{"compound": "WCu₂Se₄", "space_group": "Pma2, no. 28", "method": "r2SCAN+D4", "electron DOS mass [m0]": 0.96, "smallest vertical gap to the next band up among states near the conduction band edge [eV]": 0.50, "electron effective mass in the lightest direction [m0]": 0.76, "heaviest principal electron mass [m0]": 1.51, "CB to CB+1 separation ΔE at the CBM k-point [eV]": 0.72, "hole density-of-states effective mass [m0]": 1.11}
{"compound": "TiNa₃Cl₆", "space_group": "P2₁/c, no. 14", "method": "r2SCAN+U", "remark": "the magnetic order is undecided", "max. atomic moment [Bohr magnetons]": 0.84, "volume magnetization μ0M [T]": 0.05, "energy of the lowest non-ferromagnetic order relative to the ferromagnetic state [meV per magnetic atom]": 0.0}
{"compound": "ZrHf₄N₅", "space_group": "C2/m, no. 12", "system": "carbon replacing nitrogen (site 3 of 3), substitution level 1/15", "method": "r²SCAN", "near-Fermi-level density of states (DOS, window half-width ≈ 0.4 eV) [states/eV per atom]": 0.282}
{"compound": "bromargyrite (AgBr)", "method": "GW (G0W0 from PBE)", "theoretical lowest direct bandgap [eV]": 3.891, "experimental value": "AgBr (phase not stated): smallest direct gap = 4.44 eV (4.2 K, exciton peak plus binding energy, optical absorption)"}
{"compound": "Al2O2BrCl", "space_group": "Pmm2", "method": "HSE", "theoretical minimum direct energy gap [eV]": 5.82}
{"compound": "AuAgCsSb", "space_group": "P3₂12, no. 153", "method": "HSE", "magnetic moment [μB/atom]": 0.0}
{"compound": "InI₂Br", "space_group": "P1, no. 1", "method": "HSE", "theoretical minimum direct energy gap [eV]": 2.74}
{"compound": "AgS", "space_group": "R3m, no. 160", "method": "r²SCAN", "mass density [g/cc]": 4.71, "E_hull (compound itself excluded from the hull) [meV per atom]": 83, "cohesive energy (E_coh) [eV/atom]": 2.93}
{"compound": "KRb₂AsCl₅F", "space_group": "I4mm, no. 107", "method": "r²SCAN", "remark": "doubtful", "directional harmonic mean hole mass ⟨1/mh*⟩⁻¹ [m0]": 4.026}
{"compound": "α-Ti", "system": "(0001) biaxial strain, ε = -2.4%", "method": "GFN1-xTB (tight binding)", "volume [Å³/atom]": 18, "experimental value": "unstrained Ti (P63/mmc): volume = 17.64 Å³/atom (diffraction)"}
{"compound": "AlB2-type HfB₂", "space_group": "P6/mmm, no. 191", "method": "GGA-PBEsol", "constant-volume pressure rise per kelvin at room temperature from DFT-PBEsol [MPa/K]": 3.76, "PBEsol magnitude of the mean linear thermal expansivity at room temperature [ppm/°C]": 4.9}
{"compound": "rock salt ScS", "system": "under uniaxial strain of +1.6% in the [001] direction", "method": "PET-MAD-S 1.6 (machine-learned potential)", "strain energy per atom [meV per atom]": 3.054, "uniaxial stress (tension positive) [GPa]": 3.381}
{"compound": "InRbCs₂O₃", "space_group": "C2/m, no. 12", "method": "HSE", "theoretical energy band gap [eV]": 3.6}
{"compound": "Pd3As", "space_group": "I-4", "method": "r²SCAN", "enthalpy of formation [eV/atom]": -0.4}
{"compound": "AlB2-type YB₂", "system": "(0001) biaxial strain, ε = -2.4%", "method": "GGA-PBEsol", "ρph(300 K) in the ab plane [uOhm cm]": 11.21, "e-ph resistivity at room temperature (I ∥ c) [uOhm cm]": 14.98, "λ": 0.409, "electronic MFP λe (T = 300 K) [nm]": 9.805, "experimental value": "unstrained YB2 (AlB2 type, P6/mmm): resistivity = 39 μΩ cm (single crystal, in the basal plane); unstrained YB2 (P6/mmm): resistivity = 39 μΩ cm (298 K)"}
{"compound": "Ac4Te5S", "space_group": "P21/m", "method": "r2SCAN+rVV10", "E_hull (compound itself excluded from the hull) [meV per atom]": 39, "cohesive energy (E_coh) [eV/atom]": 5.09}
{"compound": "MgLiSb", "space_group": "P6₃mc, no. 186", "method": "r2SCAN with spin-orbit coupling", "energy gap from the r2SCAN meta-GGA with spin-orbit interaction [eV]": 1.34}
{"compound": "La3Cu4P4O2", "space_group": "I4/mmm", "method": "r²SCAN", "magnetic moment [μB/atom]": 0.0}
{"compound": "BN₉", "space_group": "R3, no. 146", "method": "r2SCAN+D4", "static dielectric constant ε0": 3}
{"compound": "Zr₂HfEuN₄", "space_group": "R3m, no. 160", "method": "PBEsol, at 300 K with vibrations", "PBEsol volume at room temperature including vibrational effects [Å³/atom]": 12.61}
{"compound": "MnCa₂SbO₆", "space_group": "P2₁/m, no. 11", "method": "PBEsol+DMFT at 600 K", "DMFT magnetic-ion character of the band-edge states (lesser of the two edge values, 0 if there is no gap or a broad band defines it) [%]": 62, "mean persistent Mn moment (DMFT) [Bohr magnetons]": 3.9}
{"compound": "FeAgSbO₄", "space_group": "P4₃22, no. 95", "method": "r²SCAN", "magnetic moment [μB/atom]": 0.0}
{"compound": "GeSiO₄", "space_group": "Cmmm, no. 65", "method": "GGA-PBEsol", "electron effective mass m* [m0]": 0.35}
{"compound": "hcp Cu", "space_group": "P6₃/mmc, no. 194", "system": "at p = 9 GPa", "method": "r²SCAN", "theoretical energy band gap [eV]": 0.0, "experimental value": "Cu (phase not stated) at ambient pressure: band gap = 0 eV (a metal, no gap)"}
{"compound": "K2PtO", "space_group": "P4/mmm", "method": "HSE", "max. atomic moment [Bohr magnetons]": 0.75, "volume magnetization μ0M [T]": 0.00, "energy of the lowest non-ferromagnetic order relative to the ferromagnetic state [meV per magnetic atom]": -3}
{"compound": "Al₃Ca₂NaSi₃", "space_group": "P6̄2m, no. 189", "method": "r²SCAN", "enthalpy of formation [eV/atom]": -0.3}
{"compound": "AuCs", "space_group": "Pm3̄m, no. 221", "method": "r2SCAN+rVV10", "mass density [g/cc]": 7.45, "cohesive energy (E_coh) [eV/atom]": 2.61, "experimental value": "density = 7.065 g/cm³ (CsCl type)"}
{"compound": "Ba₂LiNaSb₂", "space_group": "Pmmn, no. 59", "method": "GGA-PBE", "enthalpy of formation [eV/atom]": -0.9}
{"compound": "NiCo₂Si₆", "space_group": "I4/mmm, no. 139", "system": "(001) biaxial strain, ε = -1%", "method": "GGA-PBE", "theoretical energy band gap [eV]": 0.0}
{"compound": "FeBa₂KO₃", "space_group": "P4mm, no. 99", "method": "r²SCAN", "remark": "the magnetic order is undecided", "max. atomic moment [Bohr magnetons]": 2.49, "volume magnetization μ0M [T]": 0.24, "absolute value of the spin polarization at EF [%]": 100, "energy of the lowest non-ferromagnetic order relative to the ferromagnetic state [meV per magnetic atom]": 0.0}
{"compound": "LiHCl2", "space_group": "P-421m", "method": "optB86b-vdW", "mass density [g/cc]": 1.81, "E_hull (compound itself excluded from the hull) [meV per atom]": 39}
{"compound": "Ba₂SbI", "space_group": "R3̄m, no. 166", "method": "r2SCAN+rVV10", "static dielectric constant ε0": 12}